Calculated properties

We ran r2SCAN+rVV10 on ScKFr₂I₆ (No. 225) and found that its electrons per atom (filled shells, K 3p) is 6.0, its band centre from the valence band top (filled shells, K 3p) is -12.84 eV, its electrons per atom (filled shells, Sc 3d) is 1.6, its electrons per atom (filled shells, I 5p) is 5.6 and its band centre from the valence band top (filled shells, I 5p) is -1.22 eV.
When Zr4Co2In5 (P2/m) is calculated with r2SCAN, the largest spin moment within a sphere is 1.07 μB.
We ran PBEsol on yttrium(III) hydride (No. 59) and found that its hole mass (harmonic mean over directions) is 0.300 m_e.
When yttrium oxide fluoride (No. 62) is calculated with GW (G₀W₀@r2SCAN), the computed band gap is 7.47 eV. Measurements on YOF (R-3m) find a band gap of 7.2 eV (powder).
When Cu₅Pd₄Fe (No. 123) is calculated with r2SCAN, the resistivity times mean free path along worst axis is 19.4 ×10⁻¹⁶ Ω m² and the spin polarisation of current is 41 %.
We ran r2SCAN+rVV10 on PuK₂CsCl₆ (No. 146) and found that its distance to the next valence band of its spin is 0.22 eV and its distance to the valence top of the other spin is 2.57 eV.
When SnAu₂Ba₅ (No. 140) is calculated with r2SCAN, the computed band gap with spin-orbit coupling is 0.00 eV.
We ran r2SCAN on GaPd₂La (No. 166) (on the lattice of LaPd2Sn) and found that its resistivity at 300 K is 28.2 μΩ cm.
We ran r2SCAN on TiLi₁₁P₅ (No. 8) and found that its computed band gap is 0.80 eV.
When Ti₆Si₂P (No. 189) is calculated with r2SCAN, the resistivity from phonons at 300 K (in the basal plane) is 60.67 μΩ cm, the resistivity from phonons at 300 K (along c) is 14.27 μΩ cm, the electron-phonon coupling constant λ is 0.148 and the electrons' mean free path at 300 K is 10.36 nm.
When Ti5Sn4 (P63/mcm) is calculated with r2SCAN, the shear modulus is 69 GPa and the Young's modulus is 171 GPa.
When InWCa₂O₆ (No. 225) (at 2 GPa) is calculated with LDA, the computed band gap is 0.00 eV.
When an Ag substitutional on Mg (AgMg) (next to 3 Mg, 1 Pd and 3 Rh) in PdRh₂Mg₆ (No. 164) (1 in 24) is calculated with r2SCAN+D3(BJ), the density of states within about 0.4 eV of the Fermi level is 0.288 states/eV per atom.
When Mg₂Cs₃Cl₇ (No. 139) (at 300 K) is calculated with r2SCAN+rVV10, the cubic forces at classical thermal displacements percent of harmonic is 24, the four phonon percent of heat carrying phonons scattering is 11 and the tunnelling percent of conductivity is 17.
When NbAgCs₂S₄ (No. 70) is calculated with r2SCAN+rVV10 shifted to the HSE06 gap, the refractive index at long wavelengths is 2.13, the electronic permittivity is 4.55, the refractive index at 589 nm is 2.26, the birefringence at long wavelengths is 0.114, the birefringence at 589 nm is 0.135 and the Abbe number is 11.
We ran r2SCAN+U on Ca2GdMoO6 (P21/c) and found that its formation energy is -3.03 eV/atom.
When SnAgNaCl₆ (No. 163) is calculated with r2SCAN, the r2SCAN gap without the coupling is 1.94 eV.
We ran PET-MAD-S 1.6 (machine-learned potential) on Sc2NbZn (P4/mmm) (on the lattice of Sc2ZrZn) and found that its lowest optical phonon at the zone centre (negative if imaginary) is 110.4 cm⁻¹.
We ran PBEsol on Sn₄ZnCu₃La₂ (No. 115) (+0.75% biaxial strain in the (001) plane) and found that its computed band gap is 0.00 eV.
When Sr3Cu4Ag2 (C2/m) is calculated with r2SCAN, the width of hyperbolic range is 0.00 eV and the mean interband ε2 from 800 to 2500 nm is 20.
We ran PBEsol on ZrSc3In2Al2 (I4mm) and found that its density of states within about 0.4 eV of the Fermi level is 0.826 states/eV per atom, its shear modulus (Hill average) is 50.42 GPa, its Young's modulus (Hill average) is 126.1 GPa, its highest zone-centre vibration of the computed cell is 294.2 cm⁻¹, its energy of mixing from Zr2InAl and Sc2InAl in the P4/mmm structure is 10.73 meV/atom and its Poisson's ratio (Hill average) is 0.251.
We ran HSE06 on an Al antisite on the Mg site (AlMg) in AlMg₂AgSe₄ (No. 121) and found that its transition level above valence band (+1/0) is 2.86 eV and its transition level below conduction band (+1/0) is 0.05 eV.
When AlMnSc₂ (No. 123) is calculated with r2SCAN, the states at the Fermi level is 0.71 per eV per atom.
When Rh₄ZrHfMg₂ (No. 123) is calculated with r2SCAN, the states at the Fermi level per eV per atom of its element (Hf 5d) is 0.31, the states at the Fermi level per eV per atom of its element (Zr 4d) is 0.37 and the states at the Fermi level per eV per atom of its element (Rh 4d) is 0.15.